Simulation summary

* Tb2PmRb3Se6 (No. 12): r²SCAN+rVV10 volume 30.8 Å³/atom
* ZnHgMg2S4 (No. 156), under 2 GPa: DFT (r2SCAN) change in volume -2.955 %
* TiHf3Sb2As2 (No. 156): DFT (r2SCAN) energy of formation -0.90 eV/atom
* BiZrCa (No. 139): r²SCAN+rVV10 theoretical band gap with spin-orbit coupling 0.00 eV
* CuHoGe (No. 194): DFT (r2SCAN) states at the Fermi level per eV per atom of its element (Ho 5d) 0.52, states at the Fermi level per eV per atom of its element (Cu 3d) 0.070, states at the Fermi level per eV per atom of its element (Ge 4s) 0.005, states at the Fermi level per eV per atom of its element (Ge 4p) 0.12
* IrSmGe2 (No. 71): DFT (r2SCAN) states at Fermi level with spin-orbit coupling 0.32 per eV per atom
* Y3SeS2 (No. 164): DFT (r2SCAN) volume 22.0 Å³/atom
* Li3CrNp2Se6 (C2/m): r²SCAN shifted to the HSE06 gap refractive index at long wavelengths 2.91, electronic permittivity 8.47, refractive index at 589 nm 2.29, birefringence at long wavelengths 0.636, birefringence at 589 nm 0.705, onset of direct absorption at 1 per μm 1.20 eV
* ULi2O4 (No. 62): DFT (r2SCAN) hole mass (along b) 2.6 m_e, hole mass (along c) 3.4 m_e, hole mass (along a) 5.7 m_e
* NiRhCuIn (F-43m): DFT (r2SCAN) shear modulus 53.3 GPa, Young's modulus 145 GPa, Poisson ratio 0.36, density 10.2 g/cm³, hydrostatic bulk modulus 174 GPa, universal anisotropy index 2.5
* Sn2Cd2Sb3P (No. 5): r²SCAN + spin-orbit coupling (remark: The undoped crystal's own electrons and holes change the coefficient by 10 μV/K or more up to 10¹⁸ per cm³ at 300 K, up to 10¹⁹ at 600 K and up to 10²⁰ at 900 K, and the second set's often at heavier doping and lower temperature too. Those values, of which some even have their sign reversed, hang on the gap, and on giving electrons and holes the same relaxation time. r2SCAN usually makes a gap too narrow. HSE06 gives these bands a gap of 0.26 eV) undoped Seebeck coefficient (600 K) -70 μV/K, undoped Seebeck coefficient (900 K) -76 μV/K
* α-Ti: DFT (PBE) longitudinal speed of sound 6.20 km/s, transverse speed of sound 3.23 km/s, Debye temperature 415 K; vs experiment: longitudinal speed of sound = 6.33 km/s (polycrystal, 293 K), transverse speed of sound = 3.125 km/s (polycrystal, 295 K), Debye temperature = 426 K (hexagonal, approximate)
* AlAs1−xSbx (x = 0.625)/InxAl1−xAs (x = 0.5625) heterostructure, coherently strained to (001)-oriented AlAs0.375Sb0.625: HSE06 + spin-orbit coupling electron barrier from the first layer into the second -0.571 eV, hole barrier from the first layer into the second 0.236 eV, theoretical first layer's gap 1.489 eV, theoretical second layer's gap 1.154 eV
* C8H7EuO9S (No. 2): r²SCAN+rVV10 energy of formation -0.97 eV/atom
* Lu2SrO4 (No. 62), evaluated at temperature T = 300 K: DFT (r2SCAN) frequency below which heat is carried in 100 nm grains (50%) 86 cm-1, frequency below which heat is carried in 100 nm grains (90%) 161 cm-1
* β-CdP2 (No. 96): DFT (r2SCAN) gap slope with pressure -3.2 meV/GPa, theoretical gap slope with log volume 0.20 eV, theoretical least direct gap slope with log volume -0.41 eV, hydrostatic bulk modulus 62.1 GPa
* Au6PdTi (No. 12): DFT (r2SCAN) elastic constant (C44) 36.1 GPa, elastic constant (C55) 30.3 GPa, elastic constant (C66) 59.5 GPa, elastic constant (C15) -12.5 GPa, elastic constant (C25) 8.0 GPa, elastic constant (C35) 15.8 GPa
* CuTi2O2(PO4)2 (P21/c), (10-1) surface, ending in TiO2 over O, from the bulk band edges: DFT (r2SCAN) surface electron affinity 5.70 eV
* Mo4P3 (Pnma): DFT (r2SCAN) electrons per atom (filled shells, Mo 4d) 5.4, band centre from the Fermi level (filled shells, Mo 4d) -3.04 eV, electrons per atom (filled shells, P 3p) 3.4, band centre from the Fermi level (filled shells, P 3p) -4.97 eV
* FeAsP (No. 19): DFT (r2SCAN) shear modulus 146 GPa, Young's modulus 339 GPa
* GaNb4C3 (No. 194): PBEsol+DMFT at 600 K with a fixed double counting magnetic ions' share of the states at the poorer edge of the gap by DMFT, taken as 0 if there is no gap or a wide band sets it 0.00 %
* non-crystalline W-Cu-P (15 at.% Cu and 5 at.% P, balance W): DFT (r2SCAN) (remark: a learned potential made the glass; not converged) thermopower at 300 K 0.1 μV/K
* HgK2Br4 (No. 12): DD-r²SCANH theoretical band gap 4.21 eV
* Al2Zr2Hf (No. 127): DFT (r2SCAN) elastic constant (C11) 213 GPa, elastic constant (C12) 57.2 GPa, elastic constant (C13) 87.4 GPa, elastic constant (C33) 156 GPa, elastic constant (C44) 106 GPa, elastic constant (C66) 86.0 GPa
* Pb2P2Se6 (No. 14): r²SCAN+rVV10 shifted to the HSE06 gap theoretical onset above band gap 0.26 eV, onset of direct absorption at 10 per μm 2.84 eV, direct absorption at 589 nm 0.00 per μm, efficiency of an ideal solar cell 0.5 μm thick by direct absorption 10.4 %
* perovskite CrTbO3, evaluated at temperature T = 300 K: r²SCAN+U cubic forces at classical thermal displacements percent of harmonic 14, four phonon percent of heat carrying phonons scattering 6, tunnelling percent of conductivity 4
* CaLi2SiSe4 (No. 121): hybrid DFT (HSE06) theoretical least direct gap 2.72 eV
* KBr2Cl6 (No. 15): r²SCAN+rVV10 mean Bader basin volume (K) 19.8 Å³, mean Bader basin volume (Br) 28.4 Å³, mean Bader basin volume (Cl) 30.1 Å³
* Ni6ZnB3 (Cmc21): DFT (r2SCAN) electrons per atom (filled shells, Ni 3d) 8.8, band centre from the Fermi level (filled shells, Ni 3d) -2.35 eV, electrons per atom (filled shells, Zn 3d) 9.9, band centre from the Fermi level (filled shells, Zn 3d) -7.52 eV, electrons per atom (filled shells, B 2p) 2.8, band centre from the Fermi level (filled shells, B 2p) -4.63 eV
* AlInZnSe4 (No. 82): r²SCAN+rVV10 energy above hull 2 meV/atom, cohesive energy 3.55 eV/atom, density 4.93 g/cm³
* AlGa5 (No. 11): DFT (r2SCAN) plasma frequency 9.00 eV, rms Fermi velocity 13.4 ×10⁵ m/s, resistivity times mean free path 8.61 ×10⁻¹⁶ Ω m², lowest plasma frequency 8.30 eV, highest plasma frequency 10.15 eV, resistivity times mean free path along best axis 7.07 ×10⁻¹⁶ Ω m²
* Ca3PBr3 (No. 221): DFT-LDA lowest optical phonon at the zone centre (negative if imaginary) 36.09 cm⁻¹, mean electronic relative permittivity 5.509, long-wavelength refractive index (mean over directions) 2.347, birefringence (extraordinary less ordinary index) 0.000